## tetragonal RbMgH2F in P4/mmm, No. 123
PBEsol results
mean atomic volume: 13.4 Å³/atom

## double perovskite Ca2NiWO6
r²SCAN+U results
T_N: 24 K
magnetic ordering temperature in the mean-field approximation: 37 K
Weiss temperature θ_W: -42 K
bandwidth of the spin-wave dispersion: 10 meV
maximum magnon propagation speed: 6.8 km/s
lab value: Néel temperature 52.5 K (by magnetic susceptibility, on a polycrystal)

## Rb2MnH5 in P4/mmm
r2SCAN results
formation energy from the elements: -0.20 eV per atom

## monoclinic CuAgAl in P2_1/m, No. 11
r2SCAN results
bulk resistivity times mean free path along the axis where the product is largest: 11.0 ×10⁻¹⁶ Ω m²

## ZnInVF6 in C2, (001) surface, ending in half a plane of In over 3 F
r²SCAN+U results
outward shift δz of outer In atoms with respect to mid-slab: -0.41 Å

## BaCuSi2O6 in I41/acd, at 300 K
r2SCAN results
median v_g of heat-carrying phonons along the κ_max direction: 1.7 km/s
median phonon scattering time for heat-carrying modes in the direction of best heat conduction: 1.2 ps

## monoclinic ordered Hf0.5Zr0.5S2 in C2/m, No. 12
r²SCAN+rVV10 results
E_hull: 8 meV per atom
E_coh: 5.96 eV per atom
crystal density: 4.76 g/cm3
formation energy per atom including spin-orbit coupling: -1.792 eV per atom

## trigonal CoCu2In2 in P3m1, No. 156, lattice fixed to that of CoAu2In2
PET-OMat-S (machine-learned potential) results
frequency of the lowest Γ-point optical mode (negative values denote imaginary frequencies): 59.11 cm^-1

## rhombohedral InAl3BSb5 in R3m, No. 160
r²SCAN+rVV10 results
R at 589 nm: 37.65 %
refractive index at 589 nm: 4.092
extinction coefficient at 589 nm: 0.566
refractive index at 193 nm: 0.838
extinction coefficient at 193 nm: 2.336

## orthorhombic BaGa2Se4 in Cccm, No. 66
r²SCAN+rVV10 results
max. phonon frequency: 291 cm^-1
average phonon frequency: 143 cm^-1
Debye temperature from the first moment of the phonon density of states: 275 K
largest frequency gap in the phonon band structure: 20 cm^-1
ZPVE: 26.6 meV per atom
constant-volume specific heat capacity at 298 K: 0.280 J/(g K)

## trigonal Sn2As2Te5 in P-3m1, No. 164, -1% biaxial strain parallel to (0001)
rVV10 results
remark: doubtful
frequency of the lowest Γ-point optical mode (negative values denote imaginary frequencies): -26.19 cm^-1

## HgCd2F6 in P-3m1, (0001) surface
r²SCAN+rVV10 results
surface energy: 0.55 J m-2